Calculations on CGa2OTi4 (P-3m1) with r²SCAN yield a spectral width of the hyperbolic regime of 0.00 eV and an avg. Im ε_inter for λ from 800 to 2500 nm of 39.

Calculations on Al5MnNi2 (I4/mmm) with r²SCAN yield an imaginary part of the interband dielectric function at 0.5 eV of 20, an imaginary part of the interband dielectric function at 0.75 eV of 23, an imaginary part of the interband dielectric function at 1 eV of 34, an imaginary part of the interband dielectric function at 1.25 eV of 33, an imaginary part of the interband dielectric function at 1.5 eV of 30 and an imaginary part of the interband dielectric function at 2 eV of 24.

Calculations on AgCuGa2Te3S (Cm) (+1.5% biaxial strain in the (001) plane) with PET-MAD-S 1.6+D3(BJ) (machine-learned potential) yield a lowest optical phonon frequency at Γ (imaginary shown as negative) of 49.28 cm^-1.

Calculations on Sr2Pd3Ga4Si (P-4m2) with r²SCAN yield a 3p orbital population per Si atom (occupied states) of 2.9 and a barycentre of the filled part of the Si 3p band referenced to the Fermi energy of -3.53 eV.

Calculations on In2S5Zn2 (P63mc) (temp. 300 K) with r2SCAN+rVV10 yield a κ_L ∥ a (within one 100 nm grain) of 3.0 W/(m·K), a lattice thermal conductivity κ_L of an individual 100 nm crystallite along the b axis of 3.0 W/(m·K) and a single-grain lattice thermal conductivity κ_l (c axis, 100 nm grain) of 0.76 W/(m·K).

With r2SCAN+rVV10, we obtain for AgLaSb2 (P4/nmm) (remark: without LO-TO splitting) an ω_max(Γ) of 156 cm^-1. As measured, it has a highest zone-centre phonon of 151 cm⁻¹ (single crystal, 295 K, Raman).

Calculations on BO3Rh (R-3c) with r²SCAN yield a gravimetric heat capacity at constant volume (298 K) of 0.453 J g⁻¹ K⁻¹.

With r²SCAN, we obtain for As4Hf3Ni3Pd (Pm) a plasma frequency of 0.94 eV, a root-mean-square Fermi velocity of 2.15 ×10⁵ m/s, a resistivity–mean free path product (ρλ) of 132 ×10⁻¹⁶ Ω m², a ħω_p,min of 0.67 eV, a maximum plasma energy ħω_p of 1.13 eV and a product of resistivity and electron mean free path along the most favourable axis of 85.3 ×10⁻¹⁶ Ω m².

Calculations on a PdGe contact to Si(001) with r2SCAN with HSE06 band edges yield an electron injection barrier of 0.617 eV and a hole injection barrier of 0.502 eV.

With r2SCAN+U, we obtain for AgF5Fe (C2/c) an antiferromagnetic transition temperature of 368 K, a mean-field transition temperature T_MF of 586 K, a paramagnetic Curie temperature θ_p of -396 K, a magnon band width of 255 meV, a highest magnon speed of 27 km/s and a magnon velocity (minimum) of 9.0 km/s.

With r2SCAN+rVV10, we obtain for amorphous In0.17Ge0.22Te0.61 (remark: a learned potential made the glass) a mean Born effective charge of germanium of 2.17 e, a mean Born effective charge of indium of 2.96 e and a mean Born effective charge of tellurium of -1.61 e.

With r2SCAN+rVV10, we obtain for Na2NpTe4Y (P2/m) a ⟨q_Bader⟩(Na) of 0.86 e, a ⟨q_Bader⟩(Y) of 1.88 e, a ⟨q_Bader⟩(Np) of 1.67 e and a ⟨q_Bader⟩(Te) of -1.32 e.

With r²SCAN, we obtain for Ge6Ni (I4/mmm) a formation energy per atom of 0.2 eV atom⁻¹.

Calculations on a F substitutional on O in amorphous La–O (40 at.% La and 60 at.% O) (arithmetic mean over sites) with r²SCAN (remark: the same calculation in HSE06 failed its lab check; a learned potential made the glass) yield an E(+/0) - E_VBM of 3.23 eV, an E(0/-) - E_VBM of 3.44 eV and an E(+/-) - E_VBM of 3.34 eV.

With optB88-vdW, we obtain for Ba2GaNbO6 (Fm-3m) ((111) biaxial strain, ε = +3%) a strain energy per atom of 24.17 meV atom⁻¹ and an average in-plane stress (tensile positive) of 9.031 GPa.

Calculations on H5InK2 (P4/mmm) with N12 yield a hole conductivity effective mass (directional harmonic mean) of 0.774 m₀, a Hill shear modulus of 10.46 GPa, a polycrystalline Young's modulus (Hill) of 26.03 GPa, an elastic stiffness coefficient c11 of 33.31 GPa and an elastic stiffness coefficient c12 of 1.59 GPa.

Calculations on an Al substitutional on Zn in ordered Mg0.5Zn0.5Se (R3m) with r2SCAN+rVV10 with HSE06 band edges yield an E(+/0) - E_VBM of 2.73 eV and an E_CBM - E(+/0) of 0.04 eV.

With r²SCAN, we obtain for LiNpO5Pb (C2/c) a Li-site V_zz of -0.061 ×10²¹ V/m², an EFG asymmetry parameter η at the Li site of 0.90, a magnitude of the Li quadrupole coupling constant of 0.059 MHz, a highest pure quadrupole resonance frequency of lithium of 0.033 MHz, a Pb-site V_zz of 33.2 ×10²¹ V/m² and an EFG asymmetry parameter η at the Pb site of 0.65.

With SevenNet-l3i5 (machine-learned potential), we obtain for Rb2TiH5 (P4/mmm) a Hill shear modulus of 10.18 GPa, a polycrystalline Young's modulus (Hill) of 24.51 GPa, an elastic stiffness coefficient c11 of 24.53 GPa, an elastic stiffness coefficient c12 of 1.46 GPa, an elastic stiffness coefficient c13 of 5.98 GPa and an elastic stiffness coefficient c33 of 63.08 GPa.

With r²SCAN, we obtain for Cu2F6Ge (P42/mnm) (remark: has imaginary modes) a most negative phonon frequency of -41 cm^-1.

Calculations on CoFe2 (P-3m1) with r²SCAN yield a Co-site V_zz of 0.15 ×10²¹ V/m², an EFG asymmetry parameter η at the Co site of 0.00, a magnitude of the Co quadrupole coupling constant of 1.51 MHz and a highest pure quadrupole resonance frequency of cobalt of 0.325 MHz.

With HSE06+D3(BJ), we obtain for AlTe (R-3m) ((0001) biaxial strain, ε = +1.5%) a theoretical lowest direct band-gap energy E_dir of 1.838 eV.

With r2SCAN+rVV10, we obtain for Sn-119 Moessbauer spectrometry of In4S7Sn (Pc) an isomer shift (IS) at the Sn site relative to CaSnO3 or SnO2 of 3.44 mm/s, a tin quadrupole splitting Δ of 1.25 mm/s, a Sn-site V_zz of -14.4 ×10²¹ V/m² and an EFG asymmetry parameter η at the Sn site of 0.52.

Calculations on Cd2Ga2KRb4Se8Tl (P21) (temperature: 300) with Boltzmann equation in r2SCAN yield a directionally averaged lattice thermal conductivity κ_L at 300 K from the r2SCAN phonon BTE of 0.27 W/(m·K), a smallest principal value of the lattice thermal conductivity tensor at 300 K from the Boltzmann transport equation with r²SCAN of 0.22 W/(m·K), a highest-to-lowest directional ratio of lattice thermal conductivity κ_l at 300 K obtained by solving the BTE with r2SCAN force constants of 1.59, an average frequency-normalised phonon linewidth at 300 K (Boltzmann transport, r2SCAN) of 6.19 % and a r2SCAN BTE coherent share of κ_lat at 300 K of 52.93 %.